Measured properties

## TlGaSe2 (I4/mcm, Z = 4, diffraction)
Experimental results
volume of the conventional unit cell: 416.1 Å³

## TmCoGa5 (HoCoGa5 type, P4/mmm, Z = 1)
Experimental results
volume of the conventional unit cell: 117.3 Å³

## K8Na3Tl13 (R-3m, hexagonal axes, Z = 3, X-ray diffraction)
Experimental results
volume of the conventional unit cell: 2466 Å³

## K3HgN5O11 (Pnma, 80 atoms per cell, diffraction)
Experimental results
volume of the conventional unit cell: 1190 Å³

## PaO (NaCl type, Fm-3m, 8 atoms per cell, 298 K)
Experimental results
volume of the conventional unit cell: 122.1 Å³

## NH16Sn3C6P2O10 (P-1, 76 atoms per cell, 110 K, diffraction)
Experimental results
volume of the conventional unit cell: 797 Å³

## C5H2LiO4 (P-1, Z = 2, 150 K, diffraction)
Experimental results
volume of the conventional unit cell: 248.9 Å³

## NiSn (NiAs type, P63/mmc, Z = 2)
Experimental results
volume of the conventional unit cell: 75.06 Å³